First-principles data

Task: estimate the DD-RSH-CAM result for Sb on Ge's site in ZrGe2O6 (C2/c).
Answer: E(-/+) - E_VBM 5.28 eV and E_CBM - E(-/+) 2.91 eV

Q: What does DFT (PBEsol) give for monoclinic AlB3P3As (No. 6) (remark: doubtful: the gap is so narrow that the bands may be crossed or inverted)?
A: The computed E_gap is 0.07 eV.

Q: What does HSE06+BSE give for orthorhombic SrHfO3 (strontium hafnium oxide) (No. 46)?
A: The binding energy Eb of the lowest-energy direct exciton is 0.642 eV, the photon energy of the first optically allowed exciton resonance is 4.332 eV and the refractive index at λ = 589 nm from the Bethe–Salpeter equation is 1.969.

Task: estimate the QSGW result for orthorhombic PbCaSr (No. 62).
Answer: Eg^dir (QSGW) 0.73 eV

Q: What does DD-RSH-CAM give for a Mn-for-Sn substitution (Mn(Sn)) in kesterite AZTS?
A: The E(-/0) - E_VBM is 0.61 eV, the E_CBM - E(-/0) is 1.52 eV, the E(2-/-) - E_VBM is 1.05 eV and the E_CBM - E(2-/-) is 1.07 eV.

Task: estimate the DFT (r2SCAN) result for wurtzite-stannite HgCu2GeS4.
Answer: Pugh's ratio B/G 2.58, P-wave velocity VP 4.56 km s⁻¹, shear sound velocity 2.31 km s⁻¹, mean sound velocity vm 2.58 km s⁻¹, θ_Debye 284 K and κL,min 0.69 W/(m·K)

Q: What does DFT (r2SCAN) give for orthorhombic Sn3Au3K (No. 59)?
A: The plasma frequency ωp is 4.21 eV, the Fermi-surface rms average of vF is 7.07 ×10⁵ m/s, the ρ·λ is 21.0 ×10⁻¹⁶ Ω m², the lowest plasma frequency ωp is 3.70 eV, the Drude plasma energy (maximum over directions) is 4.71 eV and the resistivity–mean free path product along the best axis is 18.0 ×10⁻¹⁶ Ω m².

Task: estimate the r²SCAN with HSE06 band edges result for a Nd-for-Ca substitution (Nd(Ca)) in hexagonal CuCaSb (No. 194) (under the most favorable growth conditions for the defect).
Answer: defect formation energy at the valence band maximum (q = +1) 0.76 eV and defect formation energy at the valence band maximum (q = 0) 0.88 eV

Q: What does r²SCAN+rVV10 give for orthorhombic C4H5NO2S2 (No. 19)?
A: The ⟨V_Bader⟩(C) is 7.3 Å3, the ⟨V_Bader⟩(H) is 4.3 Å3, the ⟨V_Bader⟩(O) is 16.5 Å3, the ⟨V_Bader⟩(N) is 12.7 Å3 and the ⟨V_Bader⟩(S) is 26.4 Å3.

Task: estimate the DFT (r2SCAN) result for GaGeO3 (P-31m).
Answer: static εr 9.1

Q: What does DFT (r2SCAN) give for monoclinic Mn9Zr2Sc (No. 5) (remark: metallic, and in good metals electrons carry most of the heat)?
A: The Pugh's ratio B/G is 1.12, the P-wave velocity VP is 5.02 km s⁻¹, the shear sound velocity is 3.20 km s⁻¹, the mean sound velocity vm is 3.52 km s⁻¹, the θ_Debye is 412 K and the κL,min is 0.98 W/(m·K).

Q: What does DFT (r2SCAN) give for orthorhombic AgRbH2Cl4 (No. 23) (fixed RbAgH2Br4 cell)?
A: The lowest Γ-point phonon frequency excluding acoustic modes (imaginary reported as negative) is -87.33 cm-1, the mean electronic dielectric constant ε∞ is 2.457 and the mean long-wavelength refractive index is 1.567.

Task: estimate the DFT (r2SCAN) result for HgSe2 (P3121).
Answer: magnetization M 0.00 μB per atom

Q: What does HSE06 + spin-orbit coupling give for p-type carriers in gurimite (barium orthovanadate)?
A: The Seebeck coefficient S at T = 300 K and doping concentration 1e+18 cm⁻³ is 695 μV/K, the Seebeck coefficient S at T = 300 K and doping concentration 1e+19 cm⁻³ is 497 μV/K, the Seebeck coefficient S at T = 300 K and doping concentration 1e+20 cm⁻³ is 305 μV/K and the Seebeck coefficient S at T = 300 K and doping concentration 1e+21 cm⁻³ is 141 μV/K.

Q: What does DFT (r2SCAN) give for tetragonal Al3Pd2Co(110) surface (No. 123) (8.2 Å thin film)?
A: The electronic density of states near the Fermi level (within about 0.2 eV) is 0.308 states/eV per atom, the spin polarisation near the Fermi level is -4.69 % and the maximum site-projected spin moment is 1.418 Bohr magnetons.

Q: What does DFT (r2SCAN) give for orthorhombic In3SrBa2 (No. 65)?
A: The Re(ε) at 633 nm is -6.5 and the ε2 at 633 nm is 17.

Task: estimate the HSE06 + spin-orbit coupling result for p-type carriers in trigonal MgSr3Sb2O9 (No. 164).
Answer: peak relaxation-time-normalized power factor at 300 K 30 ×10¹⁰ W/(m K² s), peak relaxation-time-normalized power factor at 600 K 55 ×10¹⁰ W/(m K² s) and peak relaxation-time-normalized power factor at 900 K 68 ×10¹⁰ W/(m K² s)

Q: What does PBE+D3 give for antifluorite sodium monoxide?
A: The volume is 13.8 Å³/atom.
In the lab, it shows a volume of 14.25 Å³/atom (diffraction).

Q: What does r²SCAN+rVV10 give for monoclinic Pu2BiRb3Se6 (No. 12)?
A: The ⟨q_Bader⟩(Rb) is 0.79 e, the ⟨q_Bader⟩(Bi) is 1.20 e, the ⟨q_Bader⟩(Pu) is 1.75 e and the ⟨q_Bader⟩(Se) is -1.17 e.

Task: estimate the the RPA on formation and cohesion (on r²SCAN's orbitals) result for tetragonal Al5Co2Ta (No. 139) (remark: from ferromagnetic hcp Co).
Answer: formation energy E_f at the RPA level -0.421 eV atom⁻¹

Task: estimate the r²SCAN+rVV10 result for KTlAgBr5 (C2/c).
Answer: ⟨V_Bader⟩(K) 23.0 Å3, ⟨V_Bader⟩(Tl) 25.0 Å3, ⟨V_Bader⟩(Ag) 21.2 Å3 and ⟨V_Bader⟩(Br) 39.5 Å3

Q: What does DFT (r2SCAN) give for orthorhombic HfYLa2 (No. 47)?
A: The formation energy from the elements is 0.19 eV atom⁻¹.

Q: What does DFT (r2SCAN) give for trigonal AlGa6Ca2 (No. 164)?
A: The ⟨q_Bader⟩(Ca) is 1.34 e, the ⟨q_Bader⟩(Ga) is -0.61 e and the ⟨q_Bader⟩(Al) is 1.00 e.

Q: What does DFT (r2SCAN) give for orthorhombic Ni2BaAs4 (No. 70)?
A: The volume is 20.9 Å³/atom.

Task: estimate the DFT (r2SCAN) result for monoclinic Pt2Pd2Ni5 (No. 12).
Answer: formation energy from the elements -0.05 eV atom⁻¹

Q: What does hybrid DFT (HSE06) give for Pb2O3 (Pnma)?
A: The magnetization M is 0.00 μB per atom.

Task: estimate the DFT (PBEsol) result for cubic ZnRhScMg (No. 216).
Answer: electronic density of states near the Fermi level (within about 0.2 eV) 0.590 states/eV per atom, average Fermi velocity 5.844 10⁵ m/s, shear modulus (VRH average) 37.31 GPa, polycrystalline Young's modulus (Hill) 99.98 GPa, elastic constant C11 131.4 GPa and elastic constant C12 90.46 GPa

Q: What does DFT (PBEsol) give for orthorhombic CuAgLa2 (No. 38)?
A: The lowest Γ-point phonon frequency excluding acoustic modes (imaginary reported as negative) is 68.52 cm-1.

Task: estimate the r²SCAN+rVV10 result for t-ZrO2(001) with a monoclinic TiS3(001) overlayer.
Answer: work of separation 0.29 J/m^2, shortest film–substrate distance 3.08 Å and interface dipole potential -0.07 eV

Task: estimate the r²SCAN+rVV10 result for cubic BeZn7Te8 (No. 216).
Answer: formation energy from the elements -0.52 eV atom⁻¹

Q: What does DFT (r2SCAN) give for Ca2Hf3S8 (C2/m) (at 300 K)?
A: The force from third-order IFCs as % of that from second-order IFCs at classical thermal displacements is 18, the Γ_4ph as a percentage of Γ_total for heat-carrying phonons is 6 and the percentage of lattice thermal conductivity from wave-like tunnelling is 5.

Task: estimate the r²SCAN+U with the gap of HSE06, with independent particles result for rhombohedral BaNi3V2O10H2 (No. 166).
Answer: optical constant k of the film at 193 nm 0.81 and real part of the film's complex refractive index at 193 nm 2.31